First-principles data

Calculations on monoclinic silver copper fluoride Ag₂Cu₂F₇ (space group C2/m) with HSE yield a computed electronic band gap of 0.15 eV.

With r²SCAN, we obtain for orthorhombic barium niobium nitride Ba₅NbN₅ (space group Pbcm) a computed electronic band gap of 1.35 eV.

With r²SCAN, we obtain for hexagonal Mo₃Ge₂N₂ (space group P6̄m2) a computed electronic band gap of 0.00 eV.

With GGA-PBEsol, we obtain for orthorhombic tantalum niobium carbide Ta₃Nb₃C₄ (space group Amm2) a computed electronic band gap of 0.00 eV.

Calculations on tetragonal Tl₂MnCl₂F₂ (space group I4/mmm) with HSE yield a computed electronic band gap of 4.10 eV.

With HSE06+D3, we obtain for orthorhombic ZrI₃ (zirconium(III) iodide) (space group Pmmn) a computed electronic band gap of 0.71 eV.

With HSE, we obtain for monoclinic lanthanum gallium oxide La₃GaO (space group C2/m) a computed electronic band gap of 0.00 eV.

Calculations on trigonal rubidium potassium chromium oxide RbK₃Cr₂O₈ (space group P3̄m1) with HSE yield a computed electronic band gap of 4.53 eV.

With LC-ωPBE, we obtain for tetragonal strontium calcium hafnium nitride SrCaHf₂N₄ (space group P4mm) (-0.8% (001) biaxial strain) a computed electronic band gap of 7.82 eV.

With DD-RSH-CAM, we obtain for tetragonal magnesium zinc oxide Mg₃ZnO₄ (space group P4/nmm) ((001) biaxial strain, ε∥ = -2.25%, ε⊥ = 0) a computed electronic band gap of 6.66 eV.

With r²SCAN, we obtain for trigonal intermetallic Fe₂Ir₃Sn (space group P3̄m1) a computed electronic band gap of 0.00 eV.

Calculations on tetragonal Sr₄GeS₅ (space group I4) (under 4 GPa pressure) with optB88-vdW yield a computed electronic band gap of 2.41 eV.

With LDA, we obtain for orthorhombic gallium bismuth oxide GaBiO₄ (space group Cmmm) ([100], [001] shear strain component = +4.5%) a computed electronic band gap of 0.00 eV.

With HSE, we obtain for orthorhombic gallium aluminum oxide GaAl₃O₆ (space group Pna2₁) a computed electronic band gap of 5.90 eV. As measured, GaAl3O6 (alloy, R-3c) has a band gap of 7.88 eV (film, XPS energy-loss onset).

With r²SCAN, we obtain for orthorhombic NaLi₅Br₂I₄ (space group Cmmm) a computed electronic band gap of 4.91 eV.

Calculations on orthorhombic CoSbSe (space group Pmn2₁) with HSE yield a computed electronic band gap of 0.26 eV.

Calculations on chalcopyrite lithium gallium ditelluride (structure from r2SCAN with the rVV10 vdW correction) with G₀W₀@r2SCAN, plus r2SCAN's shift by spin-orbit coupling yield a computed electronic band gap of 2.71 eV. Experimentally, it has a band gap of 2.41 eV (chalcopyrite, single crystal, 298 K).

With r²SCAN, we obtain for TlLi2BiCl6 (space group R-3) a computed electronic band gap of 3.74 eV.

Calculations on cubic cadmium vanadium fluoride CdVF₆ (space group Fm3̄m) (spin-restricted) with r²SCAN yield a computed electronic band gap of 0.00 eV.

Calculations on TaVGe (space group I4/mmm) with OFR2 yield a computed electronic band gap of 0.00 eV.

With HSE, we obtain for hexagonal titanium telluride Ti₂Te (space group P6₃/mmc) a computed electronic band gap of 0.00 eV.

Calculations on NaCeIn2I6 (space group R3) with HSE yield a computed electronic band gap of 3.26 eV.

Calculations on monoclinic GaAl₂BAs₄ (space group Pm) with HSE yield a computed electronic band gap of 1.48 eV.

With HSE, we obtain for a disordered solid solution of SrHfₓZr₁₋ₓO₃ (x = 0.25) (space group I4/mcm) (remark: The cell didn't keep the structure that is given, since the atoms of one kind of site moved 0.36 Å together, so its values are those of a distorted form) a computed electronic band gap of 5.41 eV.